Simulation summary

MoC [I41md] by LDA => formation energy per atom -0.21 eV atom⁻¹; vs lab value: MoC (phase not stated): formation enthalpy -2 kcal/mol, or -0.0434 eV/atom (298 K)
PdCu2Zn4 [I4/mmm] by r²SCAN (remark: elastically unstable) => elastic constant C11 127 GPa, elastic constant C12 129 GPa, elastic constant C13 110 GPa, elastic constant C33 133 GPa, elastic constant C44 67.4 GPa, elastic constant C66 84.1 GPa
Np3P4 [I-43d] by r²SCAN => crystal binding energy relative to isolated atoms 5.04 eV atom⁻¹, mass density 9.68 g cm⁻³, DFT+SOC formation energy -1.245 eV atom⁻¹
AlP1−xAsx (x = 0.892) [F-43m], statistically disordered mixed crystal by r²SCAN => average aluminum–phosphorus nearest-neighbour (NN) separation 2.39 Å, average aluminum–arsenic nearest-neighbour (NN) separation 2.46 Å
wolframite-type magnesium tungstate by vdW-DF-cx => cell parameter a 4.702 Å, lattice constant b 5.697 Å, c 4.936 Å, angle between the a and c axes 90.58 deg; vs lab value: a = 4.688 Å (single crystal, 293 K, single-crystal X-ray diffraction, on the paper's own axes)
HfSi2O6 [C2] by r²SCAN => low-frequency dielectric constant 4.8
PuVO3 [P-1] by r²SCAN+U => calculated band gap Eg 0.45 eV
wolframite InTaO4 [P2/c], Ta vacancy by r²SCAN with HSE06 band edges (remark: further charges may be stable) => zero-phonon transition energy for hole capture by the q = -2 defect 2.83 eV, dFC (hole capture, initial charge state -2) 1.09 eV, mean phonon energy ħω for hole capture at q = -2 71 meV, lower bound on the electron–phonon coupling strength (Huang–Rhys S) for hole capture at defect charge -2 15.3, classical energy barrier for hole capture by multiphonon emission at charge -2 0.69 eV, PL band maximum ħω_max for radiative capture of a VBM hole in charge state -2 1.74 eV
Ta2Ru3Ge2 [R3m] by r²SCAN => ⟨V_Bader⟩(Ta) 13.8 Å3, ⟨V_Bader⟩(Ru) 17.3 Å3, ⟨V_Bader⟩(Ge) 15.7 Å3
NiSn(PO4)2 [P2_1/m], temp. 600 K by r²SCAN+U => cutoff frequency for 50% of the phonon heat transport in 100 nm grains 73 cm-1, cutoff frequency for 90% of the phonon heat transport in 100 nm grains 181 cm-1
TaO2F (tantalum dioxyfluoride) [Imma] by r²SCAN => energy offset between the first and second valence bands 0.00 eV
monoclinic indium monoselenide by r²SCAN+rVV10 => m*e (∥ layers) 0.21 mₑ, electron density-of-states effective mass 0.52 mₑ, Nc at 300 K 9.5e+18 cm⁻³, gap to the next-higher conduction band 1.17 eV, effective hole mass 0.34 mₑ, hole mass mh along the layers 0.33 mₑ; vs lab value: InSe (3-layer polytype, R3m): hole mass 0.73 m_e (in the basal plane, photoluminescence of acceptor levels)
Ag2HgSiSe2S2 [C2] by r²SCAN + SOC (remark: The undoped crystal's own electrons and holes change the coefficient by 10 μV/K or more up to 10¹⁸ per cm³ at 600 K and up to 10¹⁹ at 900 K, and the second set's often at heavier doping and lower temperature too. Those values, of which some even have their sign reversed, hang on the gap, and on giving electrons and holes the same relaxation time. r2SCAN usually makes a gap too narrow. HSE06 gives these bands a gap of 1.25 eV) => intrinsic thermopower along the most conductive direction at 600 K -319 μV/K, intrinsic thermopower along the most conductive direction at 900 K -237 μV/K, 600 K undoped thermopower along the axis of second-highest σ -341 μV/K, 900 K undoped thermopower along the axis of second-highest σ -248 μV/K, intrinsic Seebeck coefficient along the least conductive principal axis at 600 K -499 μV/K, intrinsic Seebeck coefficient along the least conductive principal axis at 900 K -324 μV/K
Sr3PbO4 [I-43m], ion: Sr, by: vacancy, directions: 1 by a search for hops corrected in HSE06 (with a learned potential, which alone relaxed some or all structures) => HSE06 migration energy for vacancy-mediated Sr diffusion along the most favorable pathway 1.31 eV
ScAlWO6 [P-31c], conduction electrons by r²SCAN + SOC => maximum PF/τ at 300 K 15 ×10¹⁰ W/(m K² s), maximum PF/τ at 600 K 23 ×10¹⁰ W/(m K² s), maximum PF/τ at 900 K 24 ×10¹⁰ W/(m K² s)
LaPO [Cmcm] by HSE => calculated band gap Eg 0.00 eV
C18H24CuN12O10V2 [P-1] by HSE => maximum magnitude of the atomic-sphere moment μ(Cu) 0.74 μB
CaPd3Sn2 [C2/m] by r²SCAN => electronic density of states N(EF) with SO coupling 0.46 per eV per atom
amorphous Si55Y36Ca9 oxide by r²SCAN+rVV10 (remark: a learned potential made the glass) => ρ 3.550 g cm⁻³, modulus of elasticity in tension 79.1 GPa, mean cation coordination number 5.19, average bond length d_avg 2.038 Å, energy of formation ΔEf -3.35 eV atom⁻¹
luzonite Ga3AlAs4 [P-43m], interstitial H by r²SCAN with HSE06 band edges => ZPL energy for electron capture by the 0 charge state 1.26 eV, Franck–Condon shift for electron capture at charge 0 0.43 eV, avg. phonon energy (e⁻ capture at q = 0) 26 meV, lower-bound Huang-Rhys factor for capture of an electron by the defect with charge 0 16.5, classical barrier for nonradiative electron capture in the 0 charge state 0.39 eV, emission peak energy for radiative electron capture in charge state 0 0.82 eV
In4GaP2Sb3 [R3m] by HSE => formation energy per atom -0.23 eV atom⁻¹
Y2ScCu4Ge4 [Immm] by r²SCAN => EFG tensor eigenvalue Vzz for Y 3.07 ×10²¹ V/m², asymmetry parameter of the electric field gradient at Y 0.16, EFG tensor eigenvalue Vzz for Sc -1.39 ×10²¹ V/m², asymmetry parameter of the electric field gradient at Sc 0.83, Sc NQCC (absolute value) 7.37 MHz, frequency of the uppermost Sc NQR line 1.46 MHz
SrY2Si3O10 [P-1], substitutional Al impurity at the Si site (Al_Si), 2i position, fractional coordinates 0.17, 0.86, 0.33 by r²SCAN with HSE06 band edges (remark: further charges may be stable) => number of unpaired electrons in the 0 charge state 1, number of unpaired electrons in the -1 charge state 0.00
Zr3Ir4 [R-3] by r²SCAN => unscreened Drude ħω_p 2.91 eV, lowest of the three principal unscreened plasma energies 2.76 eV, first (lowest) plasmon energy 13.59 eV, total solar absorptance of an opaque surface 41 %, T_vis of a 10 nm film 21 %, hyperbolic window width 0.00 eV